Experimental results

NaFeS2 (I222, 16 atoms per cell, diffraction) was studied experimentally, and its conventional cell volume equals 365.5 Å³.
TiPbO3 (P4mm, 5 atoms per cell, 298 K, diffraction) was studied experimentally, and its conventional cell volume equals 63.37 Å³.
As measured, HgBr2 (Cmc21, 12 atoms per cell, diffraction) is found to have a conventional cell volume of 398.3 Å³.
K4CrN2O10 (P21/c, Z = 4, 293 K, diffraction) was studied experimentally, and its conventional cell volume equals 1068 Å³.
MgB2 (hexagonal AlB2-type, P6/mmm, Z = 1, ceramic, X-ray diffraction) was studied experimentally, and its conventional cell volume equals 29.06 Å³.
As measured, BaAg2GeS4 (I-42m, Z = 2, single crystal, single-crystal X-ray diffraction) is found to have a conventional cell volume of 373.1 Å³.
As measured, La2Zr2O7 (Fd-3m, Z = 8, powder XRD at ambient conditions) is found to have a conventional cell volume of 1258 Å³.
As measured, MgMnO3 (ilmenite, R-3, hexagonal axes, Z = 6, 298 K) is found to have a conventional cell volume of 290.8 Å³.
RbCoF3 (cubic perovskite, Pm-3m, 5 atoms per cell) was studied experimentally, and its conventional cell volume equals 70.29 Å³.
HfRu (Pm-3m, 2 atoms per cell, diffraction) was studied experimentally, and its conventional cell volume equals 33.79 Å³.
As measured, CrN (NaCl type, Fm-3m, Z = 4) is found to have a conventional cell volume of 71.37 Å³.
Pt (fcc, Fm-3m, 4 atoms per cell, 291 K) was studied experimentally, and its conventional cell volume equals 60.01 Å³.